| compound | symmetry | functional | remark | result | expt. |
|---|---|---|---|---|---|
| CuHgSI | Pna2_1 | r2SCAN+rVV10 | - | energy above hull 19 meV/atom; cohesive energy 2.62 eV/atom; density 6.81 g/cm³; formation energy with spin-orbit coupling -0.271 eV/atom | CuHgSI (orthorhombic, low-temperature): density 6.71 g/cm³ |
| sodium chromium rhodium sulfide Na4CrRh3S8 | R-3m | DFT (r2SCAN) | - | energy above hull 15 meV/atom; cohesive energy 3.99 eV/atom; density 4.16 g/cm³ | - |
| rubidium potassium sodium bromide Rb2K3NaBr6 | C2/m | r2SCAN+rVV10 | - | energy above hull 21 meV/atom; cohesive energy 3.13 eV/atom; density 3.11 g/cm³ | - |
| C7H8O2S | P2_1/c | r2SCAN+rVV10 | - | energy above hull 194 meV/atom; cohesive energy 4.76 eV/atom; density 1.51 g/cm³ | - |
| K3NdP2S8 | P2_1/c | r2SCAN+rVV10 | 4f levels left out | energy above hull 0.0 meV/atom; density 2.67 g/cm³ | - |
| silver gold sulfide AgAuS2 | P2_1/c | DFT (r2SCAN) | - | energy above hull 0.0 meV/atom; cohesive energy 3.17 eV/atom; density 7.39 g/cm³; formation energy with spin-orbit coupling -0.135 eV/atom | - |
| Li4Mn3Cr(PO4)4 | Pm | r2SCAN+U | - | energy above hull 12 meV/atom; density 3.45 g/cm³ | - |
| LiTl2GaI4 | P2/m | r2SCAN+rVV10 | - | energy above hull 73 meV/atom; cohesive energy 2.64 eV/atom; density 5.72 g/cm³; formation energy with spin-orbit coupling -0.694 eV/atom | - |
| Cm2O2(CN2) | P-3m1 | DFT (r2SCAN) | - | energy above hull 0.0 meV/atom; cohesive energy 6.53 eV/atom; density 8.79 g/cm³; net moment 0.00 μB per formula unit; formation energy with spin-orbit coupling -2.160 eV/atom | - |
| ReOCl4 | P2_1/c | r2SCAN+rVV10 | - | energy above hull 0.0 meV/atom; cohesive energy 3.75 eV/atom; density 4.02 g/cm³; formation energy with spin-orbit coupling -1.057 eV/atom | ReOCl4 (phase not stated): density 3.309 g/cm³ |
| Rb4PuF10 | P4/m | DFT (r2SCAN) | - | energy above hull 19 meV/atom; cohesive energy 4.04 eV/atom; density 4.37 g/cm³; formation energy with spin-orbit coupling -3.058 eV/atom | - |
| Ba4As2S | Fd-3m | r2SCAN+rVV10 | - | energy above hull 164 meV/atom; cohesive energy 4.11 eV/atom; density 3.98 g/cm³ | - |
| thallium actinium uranium oxide TlAcUO6 | P-31c | DFT (r2SCAN) | - | energy above hull 54 meV/atom; cohesive energy 5.82 eV/atom; density 8.40 g/cm³; formation energy with spin-orbit coupling -2.711 eV/atom | - |
| Sn4OSe3 | Pmn21 | r2SCAN+rVV10 | - | energy above hull 124 meV/atom; cohesive energy 3.70 eV/atom; density 5.54 g/cm³; formation energy with spin-orbit coupling -0.592 eV/atom | - |
| gallium aluminum oxide GaAl3O6 | P-1 | DFT (r2SCAN) | - | energy above hull 12 meV/atom; cohesive energy 6.06 eV/atom; density 4.27 g/cm³ | - |
| YZnPO | R-3m | DFT (r2SCAN) | - | energy above hull 0.0 meV/atom; cohesive energy 5.04 eV/atom; density 5.09 g/cm³ | - |
| C28H30MnN4O8 | P-1 | r2SCAN+rVV10 | - | energy above hull 147 meV/atom; cohesive energy 5.00 eV/atom; density 1.55 g/cm³ | - |
| Cu3Ni(OH)6Br2 | R-3m | r2SCAN+U | - | energy above hull 0.0 meV/atom; density 4.30 g/cm³ | - |
| thallium bismuth gallium iodide Tl2BiGaI6 | R3 | r2SCAN+rVV10 | - | energy above hull 86 meV/atom; cohesive energy 2.42 eV/atom; density 5.63 g/cm³; formation energy with spin-orbit coupling -0.454 eV/atom | - |
| V2SbO6 | P42nm | r2SCAN+U | - | energy above hull 0.0 meV/atom; density 5.57 g/cm³; formation energy with spin-orbit coupling -2.214 eV/atom | - |
| lead thorium fluoride PbThF6 | P2/c | r2SCAN+rVV10 | - | energy above hull 46 meV/atom; cohesive energy 5.61 eV/atom; density 7.38 g/cm³; formation energy with spin-orbit coupling -3.714 eV/atom | - |
| MgNb2Rh3Sb3 | Cc | DFT (r2SCAN) | - | energy above hull 0.0 meV/atom; cohesive energy 4.99 eV/atom; density 8.28 g/cm³; formation energy with spin-orbit coupling -0.705 eV/atom | - |
| LaAg(SO4)2 | P-1 | DFT (r2SCAN) | - | energy above hull 0.0 meV/atom; cohesive energy 4.91 eV/atom; density 4.74 g/cm³ | - |
| rubidium manganese bromide Rb2MnBr4 | P2_1/m | r2SCAN+U+rVV10 | - | energy above hull 22 meV/atom; density 3.67 g/cm³ | - |
| Rb2PuCl5 | Pnma | r2SCAN+U | - | energy above hull 0.0 meV/atom; density 4.07 g/cm³ | - |
| cerium cobalt bromide Ce6CoBr10 | P-1 | r2SCAN+rVV10 | One compound that might be among its lowest competing phases, Ce7CoBr12 (from Alexandria, space group R-3, with 20 atoms in its primitive cell), went uncalculated, so the energy above the hull may be too low | energy above hull 14 meV/atom | - |
| zinc tantalum vanadium oxide Zn2Ta2VO8 | C2/c | r2SCAN+U | - | energy above hull 21 meV/atom; density 7.55 g/cm³; formation energy with spin-orbit coupling -2.609 eV/atom | - |
| V2(SO4)3 | C2/c | r2SCAN+U | - | energy above hull 59 meV/atom; density 3.24 g/cm³ | - |
| C28H22Br4O4 | P-1 | r2SCAN+rVV10 | - | energy above hull 214 meV/atom; cohesive energy 5.03 eV/atom; density 2.08 g/cm³ | - |
| C3H9ClN4O7 | P-1 | r2SCAN+rVV10 | - | energy above hull 550 meV/atom; cohesive energy 3.90 eV/atom; density 1.80 g/cm³ | - |
| KCuCl2F | I4/mcm | DFT (r2SCAN) | - | energy above hull 21 meV/atom; cohesive energy 3.33 eV/atom; density 3.17 g/cm³ | - |
| AgCuSbO4 | Imma | DFT (r2SCAN) | - | energy above hull 59 meV/atom; cohesive energy 3.94 eV/atom; density 6.61 g/cm³; formation energy with spin-orbit coupling -0.976 eV/atom | - |